Si (face-centred cubic, Fd-3m, 8 atoms per cell) by measurement -> unit cell volume 160.1 Å³, or 20.01 Å³ per atom
Mg3Pd5 (Pbam, 16 atoms per cell, powder X-ray diffraction) by measurement -> unit cell volume 237.3 Å³, or 14.83 Å³ per atom